Calculated properties

At the GGA-PBE level, InBAsBi [R3m] shows a calculated bandgap energy of 0.00 eV.
According to PBEsol, harmonic, Rh2BeH2 [#123] has a hydrogen mean force constant ⟨F⟩ calculated with PBEsol of 55 N/m.
According to HSE06@PBE, a sheet of Ga3Se2S [#8] (N = 2 layers) has a calculated direct band gap of 2.409 eV.
At the r²SCAN level, ordered CoGa0.5Al0.5 [#225] shows a crystallographic density Dx of 7.74 g/cc, a signed distance to the hull of all other phases (positive above) of 2 meV per atom, a cohesive energy of the solid of 4.33 eV atom⁻¹ and a DOS at EF of 0.21 per eV per atom.
According to r²SCAN, BaFe2Se4 [Cccm] has an average volume per atom of 28.2 A^3/atom.
At the GGA-PBE level, Ba2EuI5Br [#1] shows a crystallographic density Dx of 3.83 g/cc, a signed distance to the hull of all other phases (positive above) of 34 meV per atom and a cohesive energy of the solid of 3.33 eV atom⁻¹.
According to r²SCAN, Ba3Sr2CaO6 [#25] has an εs of 31.9.
At the r²SCAN level, MgPd2Sn [#225] shows a phonon-limited resistivity at room temperature along the most conductive direction (r2SCAN) of 10.11 micro-ohm cm, a ratio of the largest to the smallest principal resistivity calculated with r2SCAN of 1, a phonon contribution to the electrical resistivity at 77 K (Ziman formula) of 2.15 micro-ohm cm, a temperature coefficient of the phonon-limited resistivity at room temperature in r2SCAN of 0.344 % per K, a Drude mean free time of electrons at room temperature from the r2SCAN functional of 8.5 fs and a plasma energy ħω_p (r2SCAN) of 7.56 eV.
According to r²SCAN, B2AsP [R3m] has an average volume per atom of 12.7 A^3/atom.
According to r²SCAN+rVV10, LaHg2I3 [Cmcm] has a crystallographic density Dx of 6.81 g/cc, a signed distance to the hull of all other phases (positive above) of 87 meV per atom and a cohesive energy of the solid of 2.77 eV atom⁻¹.
At the HSE level, β-strontium cyanamide shows a calculated smallest direct gap of 5.42 eV.
According to r²SCAN, NaFeS2 [#61] has a max. atomic moment of 3.31 μ_B, a magnetization of 0.00 T and a lowest energy among non-FM spin configurations, referenced to FM of -521 meV per magnetic atom.
At the PBEsol on HSE06 bands with spin–orbit coupling level, magnesium telluride [#216] shows an isotropically averaged electron mobility μe at room temperature of 442.4 cm2/V·s and a directionally averaged hole mobility at room temperature of 30.84 cm2/V·s.
At the r²SCAN level, LiEuOs4P4 [#123] shows a net spin moment of 0.71 μ_B/atom.
At the r²SCAN+rVV10 level, Sc2InN3 [#139] (+1.5% equibiaxial strain in (001)) (remark: doubtful) shows a hole effective mass (harmonic mean over directions) of 0.402 m₀.
At the r²SCAN+rVV10 level, La4Ac2B2N7 [#12] shows a spin polarization P of the electric current (P < 0 for minority spin) of 0.0 %, a root mean square Fermi velocity of 4.10 10⁵ m/s, an ωp,min over all directions of 0.50 eV, a ρ × λ of 105.3 10⁻¹⁶ Ω m², a ρλ along the best axis of 42.8 10⁻¹⁶ Ω m² and a resistivity times electron mean free path along the axis where the product is largest of 675.7 10⁻¹⁶ Ω m².
At the r²SCAN level, Ti2VMnOs4 [#123] shows a calculated bandgap energy of 0.00 eV.
At the r²SCAN+rVV10 level, Tl2ThSn2Te5 [#12] shows a minimum optical phonon frequency at q = 0 of 26 cm^-1 and a maximum vibrational wavenumber of 150 cm^-1.
At the r²SCAN level, CaZn(SeCN)4 [P-1] shows a formation enthalpy of -0.07 eV atom⁻¹.
At the r²SCAN level, NdMnSb2 [#129] shows a formation enthalpy of -0.81 eV atom⁻¹.
According to r²SCAN+rVV10, Mg(BF4)(HF2) [#67] has a crystallographic density Dx of 2.34 g/cc, a signed distance to the hull of all other phases (positive above) of 92 meV per atom and a cohesive energy of the solid of 4.71 eV atom⁻¹.
According to AMSET in r²SCAN with spin-orbit coupling, silver aluminium telluride [#115] (temperature: 300, carriers: holes, doping: 19) has an AMSET hole drift mobility at room temperature of 165 cm2/V·s and a Seebeck coefficient calculated with AMSET at room temperature and a hole concentration of 10¹⁹ cm⁻³ of 197 uV/K.
According to PBE+D3(BJ), InAlNSb [#160] (with the lattice vectors of InGaNSb) has a density of states N(E) averaged over approximately EF ± 0.2 eV of 0.231 states/eV per atom.
According to GGA-PBEsol, AlB2-type magnesium diboride [#191] (under uniaxial strain of -1.6% in the [0001] direction) has an ab-plane electron-phonon resistivity at room temperature of 5.656 micro-ohm cm, a ρph(300 K) along c of 4.772 micro-ohm cm, a λep of 0.577 and an electronic mean free path ℓ at room temperature of 20.95 nm. Measurements on unstrained MgB2 (P6/mmm) find a resistivity of 9.6 μΩ cm (polycrystal, 300 K) and an electron–phonon coupling constant of 0.89 (polycrystal, 87.7% dense, by McMillan's formula, McMillan formula with Tc = 39 K).
At the r²SCAN level, SrCdBiH [#164] shows an average volume per atom of 25.5 A^3/atom.
At the LAK level, LuInGa2O6 [#164] shows a hole effective mass (harmonic mean over directions) of 2.124 m₀.
According to r²SCAN with spin-orbit coupling, Tl3NbSe4 [#217] has a r2SCAN spin splitting at the conduction band minimum of 0.000 meV, a r2SCAN share of the spin texture along one axis near the VBM of 100 %, a VBM spin splitting (r2SCAN) of 13 meV and a Rashba coupling strength αR at the bottom of the conduction band in r2SCAN of 0.00 eV Å.
At the r²SCAN+rVV10 level, CsK2BeCl5 [#140] shows a formation enthalpy of -2.18 eV atom⁻¹.
According to GGA-PBEsol, Li2O [Fm-3m] has a modulus of rigidity (Hill average) of 72.54 GPa, an isotropic Young's modulus in the Voigt–Reuss–Hill (VRH) scheme of 169.1 GPa, an elastic modulus C11 of 209.7 GPa, an elastic modulus C12 of 21.62 GPa and an elastic modulus C44 of 60.92 GPa. In the lab, it shows a Young's modulus of 140 GPa (ceramic), a C11 of 216 GPa, a C12 of 21.5 GPa (300 K, inelastic neutron scattering) and a C44 of 59 GPa (300 K, inelastic neutron scattering).
At the r²SCAN level, NiAs-type beryllium selenide shows a crystallographic density Dx of 4.92 g/cc, a signed distance to the hull of all other phases (positive above) of 565 meV per atom and a cohesive energy of the solid of 3.54 eV atom⁻¹. In experiments on BeSe (F-43m), the cohesive energy is 725 kJ/mol (heats of formation). In experiments on BeSe (sphalerite, F-43m), the density is 4.315 g/cm³.
At the GGA-PBEsol level, HfWSi [#156] shows a θD from elastic constants of 225.1 K.
According to r²SCAN, VIrSi [#62] has a lowest energy among non-FM spin configurations, referenced to FM of -110 meV per magnetic atom.